First-principles data

r2SCAN+U+rVV10 gives CeNiBr$_6$ (P$\bar{3}$1m) an E above hull of 60 meV per atom and a density of 4.49 g/cc.
r2SCAN+rVV10 gives KTlAgI$_3$ (P2$_1$/m) an E above hull of 33 meV per atom, an energy of cohesion of 2.67 eV/atom, a density of 5.13 g/cc and an E$_{form}$ (SOC) of -0.834 eV/atom.
r2SCAN+rVV10 gives LaGaSe$_3$ (C2/m) an E above hull of 66 meV per atom, an energy of cohesion of 4.54 eV/atom and a density of 5.62 g/cc.
r2SCAN predicts that BaCaCuF$_7$ (P2$_1$/c) has an E above hull of 16 meV per atom, an energy of cohesion of 4.64 eV/atom and a density of 4.45 g/cc.
r2SCAN predicts that Cs$_3$K$_2$TcO$_6$ (C2/m) has an E above hull of 26 meV per atom, an energy of cohesion of 3.88 eV/atom and a density of 4.80 g/cc.
r2SCAN+rVV10 gives BaCaCdCl$_6$ (P$\bar{3}$1c) an E above hull of 48 meV per atom, an energy of cohesion of 3.89 eV/atom and a density of 3.08 g/cc.
r2SCAN predicts that LiMnP (P4/nmm) has an E above hull of 8 meV per atom, an energy of cohesion of 3.49 eV/atom and a density of 3.26 g/cc. Experiment gives LiMnP (P4/nmm) a density of 3.05 g/cm³ (LiMnP type, measured density).
r2SCAN+rVV10 predicts that MoO$_3$Cl (P1) has an E above hull of 86 meV per atom, an energy of cohesion of 4.80 eV/atom and a density of 3.39 g/cc.
r2SCAN predicts that Na$_2$OsCdH$_6$ (P$\bar{3}$m1) has an E above hull of 33 meV per atom, an energy of cohesion of 2.76 eV/atom, a density of 4.51 g/cc and an E$_{form}$ (SOC) of -0.220 eV/atom.
r2SCAN gives orthorhombic NaTaO$_3$ (Pnma) an E above hull of 0.0 meV per atom, an energy of cohesion of 6.41 eV/atom, a density of 7.15 g/cc and an E$_{form}$ (SOC) of -2.895 eV/atom. Experimentally, it has a density of 7.127 g/cm³ (single crystal) and a formation enthalpy of -1378 kJ/mol (orthorhombic perovskite, powder, 298 K, oxide melt solution calorimetry with thermochemical cycle).
r2SCAN+U+rVV10 gives Cs$_2$InTiI$_6$ (C2/m) an E above hull of 38 meV per atom, a density of 4.52 g/cc and an E$_{form}$ (SOC) of -1.177 eV/atom.
r2SCAN gives Na$_3$Y$_3$PaS$_8$ (R$\bar{3}$m) an E above hull of 20 meV per atom, an energy of cohesion of 5.12 eV/atom, a density of 3.71 g/cc and an E$_{form}$ (SOC) of -2.080 eV/atom.
r2SCAN predicts that Sr3NpO6 (R-3) has an E above hull of 0.0 meV per atom, an energy of cohesion of 5.94 eV/atom, a density of 5.71 g/cc and an E$_{form}$ (SOC) of -3.288 eV/atom. As measured, Sr3NpO6 (phase not stated) has a formation enthalpy of -3125.8 kJ/mol (single crystal, 298 K).
r2SCAN gives LiTa$_6$O$_{15}$ (Pmc2$_1$) an E above hull of 91 meV per atom, an energy of cohesion of 7.13 eV/atom, a density of 7.57 g/cc and an E$_{form}$ (SOC) of -2.943 eV/atom.
r2SCAN+rVV10 gives C$_8$H$_9$Cl$_2$NO$_4$ (P$\bar{1}$) an E above hull of 258 meV per atom, an energy of cohesion of 4.66 eV/atom and a density of 1.73 g/cc.
r2SCAN predicts that MgCd$_3$(SeO$_3$)$_4$ (P$\bar{1}$) has an E above hull of 0.0 meV per atom, an energy of cohesion of 3.75 eV/atom and a density of 4.90 g/cc.
r2SCAN predicts that BaMgBe2F8 (No. 12) has an E above hull of 25 meV per atom, an energy of cohesion of 5.31 eV/atom and a density of 3.38 g/cc.
r2SCAN predicts that CaGeO$_3$ perovskite (Pnma) has an E above hull of 65 meV per atom, an energy of cohesion of 5.37 eV/atom and a density of 5.15 g/cc. Experimentally, it has a density of 5.17 g/cm³ (perovskite).
r2SCAN+rVV10 predicts that K$_3$YSb$_2$Se$_6$ (C2/m) has an E above hull of 15 meV per atom, an energy of cohesion of 3.62 eV/atom, a density of 4.44 g/cc and an E$_{form}$ (SOC) of -1.209 eV/atom.
r2SCAN+rVV10 gives KErSnBr$_6$ (P312) (remark: 4f levels left out) an E above hull of 25 meV per atom, a density of 4.15 g/cc and an E$_{form}$ (SOC) of -1.649 eV/atom.
r2SCAN+U gives SrMn(CO3)2 (R-3) an E above hull of 19 meV per atom and a density of 3.59 g/cc.
r2SCAN+rVV10 predicts that ZnGaCl$_4$ (P$\bar{1}$) has an E above hull of 80 meV per atom, an energy of cohesion of 2.92 eV/atom and a density of 2.98 g/cc.
r2SCAN+rVV10 predicts that HgCdS2 (R-3m) has an E above hull of 106 meV per atom, an energy of cohesion of 2.46 eV/atom, a density of 6.03 g/cc and an E$_{form}$ (SOC) of -0.416 eV/atom.
r2SCAN+rVV10 predicts that NaInSn2F8 (P2/m) has an E above hull of 76 meV per atom, an energy of cohesion of 4.10 eV/atom, a density of 4.81 g/cc and an E$_{form}$ (SOC) of -2.608 eV/atom.